Values from experiment

Task: give the experimental result for UMnSe3 (Cmcm, Z = 4, 153 K).
Answer: volume of the unit cell 456.9 Å³

Q: What volume of the unit cell has been measured for YNbO4 (C2/c, 24 atoms per cell, diffraction)?
A: 296.8 Å³.

Q: What volume of the unit cell has been measured for UCu2Si2 (I4/mmm, Z = 2, diffraction)?
A: 157.5 Å³.

Q: What volume of the unit cell has been measured for USi2Ni2 (I4/mmm, 10 atoms per cell, diffraction)?
A: 150.1 Å³.